Calculated properties

formula; symmetry; system; method; remark; volume [Å³ per atom]; lab value
WAuTe4; P2_1/m, No. 11; no spin; DFT (r2SCAN); -; 30.0; -
Cr4ZnCu3O12; Im-3, No. 204; -; r2SCAN+U; -; 9.3; -
BiPS4; Ibca, No. 73; -; r2SCAN+rVV10; -; 23.9; volume = 24.13 Å³/atom (diffraction)
V2Co3Ni; Cmmm; at 2.5 GPa; r2SCAN+rVV10; -; 10.7; -
NiFeSi; Pnma, No. 62; -; DFT (r2SCAN); -; 11.4; -
Zr3Sb2N2; R-3m, No. 166; -; DFT (r2SCAN); -; 18.7; -
Gd2Sn1.5Ru0.5O7; Fd-3m; random alloy; DFT (r2SCAN); -; 12.8; -
Ti2Se3; C2/m; -; DFT (r2SCAN); -; 20.6; -
ZrO2; P42/nmc; +2% biaxial strain in the (100) plane; rigid-ion Morse (force field); doubtful; 11.3; unstrained ZrO2 (P42/nmc): volume = 11.13 Å³/atom (diffraction)
CaSb6O20P4; P-1, No. 2; -; DFT (r2SCAN); -; 13.8; -
MgLaRbSe3; Cmcm, No. 63; -; r2SCAN+rVV10; -; 31.8; -
tavorite-type LiCrPO4F; -; -; r2SCAN+U; -; 10.6; -
Ca4MgTe3Se2; Cm; -; DFT (r2SCAN); -; 29.0; -
SrIrGa3; I4mm; -; SCAN; -; 20.2; -
TaAu3SSe3; R3m, No. 160; -; hybrid DFT (HSE06); -; 28.0; -
SnTiMnO6; P4_2nm, No. 102; -; r2SCAN+U; -; 10.6; -
SnZnAg2S4; I-42m, No. 121; +1% biaxial strain in the (110) plane; hybrid DFT (HSE06); -; 23.5; -
KBO2; R-3c; -; r2SCANh; -; 14.1; volume = 14.37 Å³/atom (diffraction)
BiDyTl2S4; P2/m, No. 10; -; r2SCAN+rVV10; -; 26.2; -
GaIn3As2Sb2; Amm2, No. 38; -; PBE0; -; 30.0; -
Sn2PbSe3; P2_1/m, No. 11; -; DFT-PBEsol; -; 26.9; -
NaSbPo2; C2/c, No. 15; -; r2SCAN+rVV10; -; 34.1; -
BeSiAs2; P-4m2, No. 115; -; DFT (r2SCAN); -; 18.9; -
CdAlNO; Pmc21; -; MACE-MPA-0 (machine-learned potential); -; 13.1; -